Experimentally, AlP (F-43m) has a linear thermal expansion coefficient of 4.5 10⁻⁶/K (300 K), a heat capacity of 42.14 J/(mol K) (300 K, handbook value) and a standard entropy of 47.3 J/(mol K) (zincblende, 298.15 K). zinc-blende AlP (space group F4̄3m, no. 216) was studied in PBE, where its mean linear expansion coefficient α at 300 K equals 3.588 ppm/K, its Gruneisen gamma at 300 K equals 0.541, its heat capacity C_p at 300 K equals 41.54 J/(mol K) and its entropy at 298.15 K equals 42.28 J/(mol K).

Within PET-OMAD-S (machine-learned potential), Ti₃SiRu₄ (space group Im3̄m, no. 229) is found to have a mean linear expansion coefficient α at 300 K of 7.476 ppm/K, a Gruneisen gamma at 300 K of 1.841, a heat capacity C_p at 300 K of 181.60 J/(mol K) and an entropy at 298.15 K of 198.88 J/(mol K).

Experimentally, LiBr (Fm-3m) has a linear thermal expansion coefficient of 49 10⁻⁶/K (rock-salt), a Grüneisen parameter of 1.94 (NaCl structure, from thermal data), a heat capacity of 49 J/(mol K) (rock salt, 295 K) and a standard entropy of 74.1 J/(mol K) (cubic, 298 K). Within LDA, rock-salt LiBr (space group Fm3̄m, no. 225) is found to have a mean linear expansion coefficient α at 300 K of 38.67 ppm/K, a Gruneisen gamma at 300 K of 1.875, a heat capacity C_p at 300 K of 49.84 J/(mol K) and an entropy at 298.15 K of 69.34 J/(mol K).

Experimentally, ZrNiSn (F-43m) has a linear thermal expansion coefficient of 11 10⁻⁶/K (323 to 673 K, high-temperature X-ray diffraction). Within PBEsol, half-Heusler ZrNiSn is found to have a mean linear expansion coefficient α at 300 K of 8.067 ppm/K, a Gruneisen gamma at 300 K of 1.564, a heat capacity C_p at 300 K of 71.01 J/(mol K) and an entropy at 298.15 K of 92.94 J/(mol K).

rock-salt ScAs (space group Fm3̄m, no. 225) was studied in PET-OMAD-S (machine-learned potential), where its mean linear expansion coefficient α at 300 K equals 11.27 ppm/K, its Gruneisen gamma at 300 K equals 1.545, its heat capacity C_p at 300 K equals 47.22 J/(mol K) and its entropy at 298.15 K equals 60.16 J/(mol K).

Within PBEsol, B2 W₀.₅Mo₀.₅ (WMo) (space group Pm3̄m, no. 221) is found to have a mean linear expansion coefficient α at 300 K of 4.715 ppm/K, a Gruneisen gamma at 300 K of 1.703, a heat capacity C_p at 300 K of 47.70 J/(mol K) and an entropy at 298.15 K of 61.28 J/(mol K).

Within PBEsol, CsCl-type MgPd is found to have a mean linear expansion coefficient α at 300 K of 14.80 ppm/K, a Gruneisen gamma at 300 K of 1.880, a heat capacity C_p at 300 K of 47.92 J/(mol K) and an entropy at 298.15 K of 64.36 J/(mol K).

When HfC (Fm-3m) is measured, the linear thermal expansion coefficient is 6.59 10⁻⁶/K (fcc), the heat capacity is 37.4 J/(mol K) (B1) and the standard entropy is 39.5 J/(mol K) (cubic, 298 K). Within PET-OMAD-S (machine-learned potential), rock-salt HfC (space group Fm3̄m, no. 225) is found to have a mean linear expansion coefficient α at 300 K of 6.545 ppm/K, a Gruneisen gamma at 300 K of 1.716, a heat capacity C_p at 300 K of 38.74 J/(mol K) and an entropy at 298.15 K of 41.92 J/(mol K).